Simulation summary

Calculations on Lu₆NbO₁₂ (R3̄, No. 148) with GGA-PBEsol yield a cell volume per atom of 12.6 A^3/atom.

With r2SCAN+rVV10, we obtain for a neutral Pb vacancy defect (v(Pb)) in PbSnTe₂ (R3m, No. 160) (Pb-rich) a ΔEf without atomic relaxation of 1.03 eV and a ΔM_tot of 0.0 Bohr magnetons.

Calculations on Cs2MgI2Cl2 (I4/mmm) with EV93 yield an average electron effective mass of 0.48 mₑ.

Calculations on amorphous Zr33Si31Ti19Hf17 oxide with r2SCAN+rVV10 (remark: a learned potential made the glass) yield a harmonic heat capacity at 500 K of 0.580 J/(g K) and a harmonic heat capacity at 600 K of 0.606 J/(g K).

With MACE-MPA-0 (machine-learned potential), we obtain for tetragonal thallium monosulfide (I4/mcm, No. 140) a cell volume per atom of 28.1 A^3/atom. When it is measured, the volume is 25.76 Å³/atom (diffraction).

With r2SCAN + spin-orbit coupling, we obtain for conduction-band electrons in La₃TiAs₅ (P6₃/mcm, No. 193) (remark: The undoped crystal's own electrons and holes change the coefficient by 10 μV/K or more up to 10²¹ per cm³ at 300 K, up to 10²¹ at 600 K and up to 10²¹ at 900 K, and the second set's often at heavier doping and lower temperature too. Those values, of which some even have their sign reversed, hang on the overlap, and on giving electrons and holes the same relaxation time. r2SCAN can close a real gap. HSE06 gives these bands no gap) a Seebeck coefficient (1e+18 cm⁻³ doping, 300 K) of 14 uV/K, a Seebeck coefficient (1e+19 cm⁻³ doping, 300 K) of 14 uV/K, a Seebeck coefficient (1e+20 cm⁻³ doping, 300 K) of 14 uV/K and a Seebeck coefficient (1e+21 cm⁻³ doping, 300 K) of 14 uV/K.

With r²SCAN, we obtain for W5Mo (Cmmm) a formation enthalpy of 0.01 eV/atom.

With r²SCAN, we obtain for the TmMo₆Se₈ Chevrel phase (101̄1) surface (terminated by half a layer of Tm, with Se beneath) a directionally averaged tensile surface stress of -1.5 N/m.

With r2SCAN+D4, we obtain for chalcopyrite zinc silicon diarsenide (I4̄2d, No. 122) a cell volume per atom of 21.2 A^3/atom.

With r2SCAN+rVV10, we obtain for MoTa₂Se₃Te₃ (P3m1, No. 156) a mean density of states in a window of roughly ±0.2 eV centred on EF of 0.530 states/eV per atom.

Calculations on La₂Pt₄Ga₃ (Cmce, No. 64) with r²SCAN yield an interband ε2 at 0.5 eV of 81, an interband ε2 at 0.75 eV of 57, an interband ε2 at 1 eV of 43, an interband ε2 at 1.25 eV of 31, an interband ε2 at 1.5 eV of 23 and an interband ε2 at 2 eV of 16.

With r2SCAN+U and HSE06, we obtain for Na₂Mn₂O₃ (P4₃2₁2, No. 96) a high-frequency dielectric constant ε∞ of 3.45, an ε0 − ε∞ of 5.73, a n of 1.86, an optical birefringence of 0.008, an electronic zero-frequency reflectivity R(0) of 0.090 and an electronic polarizability of 10.1 Å³ per formula unit.

With r²SCAN, we obtain for an isolated Cu solute atom in Ta₃SiC₂ (P6₃/mmc, No. 194) a ΔH_sol(Cu) of -0.19 eV, an enthalpy of solution of Cu at saturation of -0.01 eV, a change in supercell volume due to one Cu atom of -0.3 Å^3 and a solution enthalpy difference (at saturation minus from the element) of 0.19 eV.

With HSE, we obtain for Zr incorporated on the La sublattice (Zr(La)) in langasite-type La₃Ga₅SnO₁₄ (remark: By its imaginary polar vibration the perfect crystal would distort at 0 K, and these numbers are for the undistorted form) a (2+/+) double donor level above the valence band of 0.80 eV, a (2+/+) double donor level below the conduction band of 4.37 eV, a (+/-) transition level above the valence band of 4.32 eV and a (+/-) transition level below the conduction band of 0.86 eV.

Calculations on the TaNb₂WC₄ (112̄0) surface (R3m, No. 160) (4.7 Å thick layer) with r²SCAN yield an average nearest-neighbor distance ⟨dNN⟩ of 2.132 Å, a film thickness (nucleus to nucleus) of 3.200 Å and a minimum atomic pair distance r_min of 2.062 Å.

Calculations on Zr2Ga3 (Fdd2) with r²SCAN yield an elastic stiffness C44 of 78.0 GPa, an elastic stiffness C55 of 77.3 GPa and an elastic stiffness C66 of 66.3 GPa.

With GGA-PBEsol, we obtain for CuZn2InS4 (I-42m) (on the lattice of CuZn2GaS4) a theoretical energy gap of 1.03 eV.

Calculations on electrons in Ga2TeSe2 (I41md) with HSE06 + spin-orbit coupling yield a Seebeck coefficient (1e+18 cm⁻³ doping, 600 K) of -600 uV/K, a Seebeck coefficient (1e+19 cm⁻³ doping, 600 K) of -403 uV/K, a Seebeck coefficient (1e+20 cm⁻³ doping, 600 K) of -217 uV/K and a Seebeck coefficient (1e+21 cm⁻³ doping, 600 K) of -77 uV/K.

With r²SCAN, we obtain for MgIrZn₂ (I4/mmm, No. 139) a cell volume per atom of 14.3 A^3/atom.

With r2SCAN+rVV10, we obtain for BaTeS₃ (Pnma, No. 62) (at T = 300 K) a lattice thermal conductivity κL of 0.74 W/m-K, a lattice thermal conductivity without isotope scattering of 0.75 W/m-K, a phonon thermal conductivity for a grain size of 100 nm of 0.64 W/m-K, a lattice component of thermal diffusivity of 0.54 mm²/s, a CV per unit volume of 1.37 MJ/(m³ K) and a heat-capacity-weighted anharmonic phonon linewidth as a percentage of frequency of 5.8.

Calculations on Rb2MnF5 (P4/mmm) with r2SCAN+U yield a MFA critical temperature Tc of 171 K, a Curie–Weiss θ of -174 K, a magnon bandwidth W of 22 meV, a maximum spin-wave velocity of 14 km s⁻¹ and a spin-wave velocity along the slowest direction of 0.84 km s⁻¹. As measured, it has a Curie-Weiss temperature of -400 K (magnetic susceptibility).

With r²SCAN, we obtain for Ni2HfSn (P63/mmc) a dNN(Ni–Sn) of 2.55 Å and a dNN(Ni–Hf) of 2.75 Å.

With r²SCAN, we obtain for La₂Ni₄AgSi₃ (P4̄m2, No. 115) an electric field gradient Vzz at La of -5.91 ×10²¹ V/m², a La-site field-gradient asymmetry parameter of 0.55, an abs(CQ) for La of 29.5 MHz, a highest nuclear quadrupole resonance frequency of lanthanum of 6.11 MHz, an electric field gradient Vzz at Ag of 9.49 ×10²¹ V/m² and an Ag-site field-gradient asymmetry parameter of 0.00.

Calculations on CoAl₅ (Pmmm, No. 47) with GGA-PBEsol yield a lowest zone-center optical phonon frequency (negative if imaginary) of 114.9 cm⁻¹.